Pt2NiAgCu8 (P2/m, no. 10) by EAM (force field) (remark: without LO-TO splitting) -> highest phonon wavenumber at q = 0 (without LO–TO splitting) 268 1/cm
Ti2Au4Cd3 (P-3m1, no. 164) by PET-MAD-S 1.6 (machine-learned potential) (remark: without LO-TO splitting) -> highest phonon wavenumber at q = 0 (without LO–TO splitting) 174 1/cm
AsTeSe (C2/m) by r2SCAN+rVV10 (remark: has imaginary modes; without LO-TO splitting) -> highest phonon wavenumber at q = 0 (without LO–TO splitting) 276 1/cm
RbNa2H3 (Immm), +0.75% uniaxial strain along [001] by DFT-r2SCAN (remark: without LO-TO splitting) -> highest phonon wavenumber at q = 0 (without LO–TO splitting) 889 1/cm
NiAg4Cu2 (I4/mmm, no. 139) by SevenNet-0 (machine-learned potential) (remark: without LO-TO splitting) -> highest phonon wavenumber at q = 0 (without LO–TO splitting) 235 1/cm
CaBiSe3 (C2/m, no. 12) by PET-OMAD-S (machine-learned potential) (remark: without LO-TO splitting) -> highest phonon wavenumber at q = 0 (without LO–TO splitting) 209 1/cm
C10H26O6P2Sn (P-1) by r2SCAN+rVV10 (remark: without LO-TO splitting) -> highest phonon wavenumber at q = 0 (without LO–TO splitting) 3129 1/cm
diamond cubic silicon (Fd-3m, no. 227) by AM05 (remark: without LO-TO splitting) -> highest phonon wavenumber at q = 0 (without LO–TO splitting) 509 1/cm [expt.: highest zone-centre phonon 520 cm⁻¹ (diamond cubic, single crystal, micro-Raman)]
MgCoMn3O8 (C2/m, no. 12) by r2SCAN+U (remark: has imaginary modes; without LO-TO splitting) -> highest phonon wavenumber at q = 0 (without LO–TO splitting) 628 1/cm
WMoO6 (R3m, no. 160), at 6 gigapascals by MACE-MPA-0 (machine-learned potential) (remark: without LO-TO splitting) -> highest phonon wavenumber at q = 0 (without LO–TO splitting) 1060 1/cm
PbCr2O6 (P-31m, no. 162) by SevenNet-l3i5 (machine-learned potential) (remark: doubtful: it relaxed to a cell whose proportions differ from the given one's by over 8%; without LO-TO splitting) -> highest phonon wavenumber at q = 0 (without LO–TO splitting) 565 1/cm
Sn2As2Te5 (Cm, no. 8) by PET-OMat-S (machine-learned potential) (remark: without LO-TO splitting) -> highest phonon wavenumber at q = 0 (without LO–TO splitting) 172 1/cm